DFT results

compound & symmetry & system & theory & remark & result & lab value \\
\hline
AgSb2Te3 & Immm & - & r²SCAN+rVV10 & metallic, and in good metals electrons carry most of the heat & bulk over shear modulus 2.88; longitudinal sound speed 3.38 km/s; transverse sound speed 1.65 km/s; mean sound speed 1.85 km/s; Debye temperature 180 K; minimum lattice thermal conductivity 0.40 W/(m K) & - \\
Li4InF7 & F-43m & - & hybrid DFT (HSE06) & - & computed band gap 8.1 eV & - \\
Ag4P2S7 & C2/c & negative charge carriers (e⁻) & r²SCAN + SOC & - & Seebeck coefficient at 600 K (doping 1e+18 per cm³) -612 μV/K; Seebeck coefficient at 600 K (doping 1e+19 per cm³) -414 μV/K; Seebeck coefficient at 600 K (doping 1e+20 per cm³) -220 μV/K & - \\
C14H19BF2O3 & P-1 & - & hybrid DFT (HSE06) & - & computed band gap 4.5 eV & - \\
TaNF2 & Pbca & - & r²SCAN+rVV10 & - & volume 12 Å³/atom & - \\
SrPd6Ga4 & P-6m2 & - & DFT (r2SCAN) & - & mean interband ε2 from 800 to 2500 nm 41 & - \\
Y4AgAl3 & P4/mmm & - & DFT (r2SCAN) & - & states at the Fermi level 0.56 per eV per atom & - \\
AsSb & P21/m & - & vdW-DF3-opt1 & doubtful: it includes the strain energy of another functional's geometry & energy relative to the C2/m structure 93.06 meV/atom & - \\
NbS & P-6m2 & -1% biaxial strain in the (10-10) plane & HSEsol & - & computed band gap 0.0 eV & - \\
ordered CdSe0.375Te0.625 & Cm & As substituting for Te (site 2 of 3), 1 in 10 & DFT (r2SCAN) & - & computed widest gap near the Fermi level 0.896 eV; computed gap between filled and empty levels 0.000 eV & - \\
Pd3Pb2S2 & R-3m & - & DFT (r2SCAN) & - & density 9.09 g/cm³; energy above competing phases 9 meV/atom; cohesive energy 3.89 eV/atom; states at Fermi level 0.26 per eV per atom & Pd3Pb2S2 (laflammeite, monoclinic): density 9.41 g/cm³ (natural mineral, calculated from X-ray cell) \\
ScCoIr2B & P4/mmm & - & r²SCAN + SOC & - & orbital moments (spins along c, Sc) -0.003 μB; orbital moments (spins along c, Co) 0.051 μB & - \\
dimolybdenum carbide & P-31m & - & DFT (r2SCAN) & - & elongation of the equilibrium shape 1.03; flatness of the equilibrium shape 1; share of the equilibrium shape on its main form of face 44 %; mean surface energy of the equilibrium shape 2.70 J/m²; formation energy of a 5 nm particle 0.154 eV per atom; sphericity of the equilibrium shape 0.94 & - \\
MgPbHg2Te4 & I-42m & - & DFT (r2SCAN) & without LO-TO splitting & highest zone-center phonon 244 cm-1 & - \\
SrV2O5 & Pmmn & - & r²SCAN+DMFT on the frontier bands at 600 K, paramagnetic & - & gap of the paramagnet by DMFT on the frontier bands 1.86 eV; lasting local moment by DMFT on the frontier bands 1 μB & - \\
2H-Ge0.5Si0.5 & - & - & DFT (r2SCAN) & signs depend on the cell's orientation & piezoelectric stress coefficient (e15) -0.01 C/m²; piezoelectric stress coefficient (e31) -0.02 C/m²; piezoelectric stress coefficient (e33) 0.02 C/m² & - \\
CuVS2 & R3m & - & DFT (r2SCAN) & - & computed band gap 0.4 eV & - \\
ordered Hg0.25Cd0.75Se & I-42m & (110) slab & r²SCAN+rVV10 & - & surface energy 0.4 J/m2 & - \\
Tl3Mn2PdCl9 & P-3m1 & - & hybrid DFT (HSE06) & - & sizes of the largest moments within atomic spheres (Mn) 4.37 μB; sizes of the largest moments within atomic spheres (Pd) 1.21 μB & - \\
Ti9GaAl2 & P4/mmm & - & DFT (r2SCAN) & - & largest spin moment within a sphere 0.45 μB; mean spin splitting in the top 1 eV of filled states 0.023 eV; mean spin splitting in the bottom 1 eV of empty states 0.021 eV; largest spin polarisation of a current 9 %; best other order less best altermagnet -4.2 meV per magnetic atom & - \\
Sr2AuGa5 & Cmcm & - & DFT (r2SCAN) & - & computed band gap with spin-orbit coupling 0.00 eV & - \\
CsMnIO6 & P312 & - & DFT (r2SCAN) & - & formation energy -1.2 eV/atom & - \\
CuMgTi(PO4)3 & R3c & - & r²SCAN shifted to the HSE06 gap & - & computed onset above band gap 0.12 eV; onset of direct absorption at 10 per μm 2.51 eV; direct absorption at 589 nm 0.00 per μm; efficiency of an ideal solar cell 0.5 μm thick by direct absorption 13.2 % & - \\
fcc nickel & - & W substitutional, 1 in 27 & DFT (PBEsol) & - & lattice constant a 3.482 Å; mean distance from the doped site to its 12 nearest neighbours 2.471 Å; change in volume per atom 1.559 % & - \\
In3Al3PSb5 & Pmm2 & - & DFT (PBEsol) & - & reflectance at 589 nm 72.47 %; refractive index at 589 nm 3.296; extinction coefficient at 193 nm 2.336 & - \\
erbium monosilicide & Pnma & - & DFT (r2SCAN) & - & volume 21 Å³/atom & ErSi (Cmcm): volume 20.52 Å³/atom (diffraction) \\
defect stannite ZnGa2Se4 & I-42m & - & r²SCAN+rVV10 & - & bulk modulus 50 GPa & bulk modulus 47 GPa (defect stannite, powder, 300 K, high-pressure X-ray diffraction) \\
Cu5Zn2Si & I4/mmm & - & DFT (r2SCAN) & - & colour CIELAB (L*) 84; colour CIELAB (a*) -4; colour CIELAB (b*) 9; colour CIELAB (C*) 9 & - \\
YMnCuGe2 & I-4m2 & - & DFT (r2SCAN) & - & states at the Fermi level per eV per atom of its element (Y 4d) 0.57; states at the Fermi level per eV per atom of its element (Mn 3d) 0.64; states at the Fermi level per eV per atom of its element (Cu 3d) 0.14; states at the Fermi level per eV per atom of its element (Ge 4s) 0.029; states at the Fermi level per eV per atom of its element (Ge 4p) 0.24 & - \\
YScAlInN4 & P2/m & neutral Sc on the Al site, 32-atom cell, from the pure elements & DFT (r2SCAN) & - & formation energy -1.8 eV & - \\
Fe3GaB & C2/m & - & DFT (r2SCAN) & - & quadrupole coupling size (B) 0.130 MHz; highest NQR line (B) 0.071 MHz & - \\
La3Al4Si6 & P-3m1 & neutral Al vacancy (site 1 of 2), 52-atom cell & DFT (PBEsol) & - & density of states within about 0.4 eV of the Fermi level 0.324 states/eV per atom & - \\